Calculated properties

- Fe12PbO19 in P63/mmc: LDA Fe spin moment 2.87 μB, O spin moment 0.08 μB
- L12 PtFe3: PBE+D3 Fe spin moment 2.67 μB, Pt spin moment 0.39 μB; vs experimental value: ordered moment 2.7 μB (for Fe), ordered moment 0.5 μB (Cu3Au type, for Pt, 4.2 K, atomically ordered)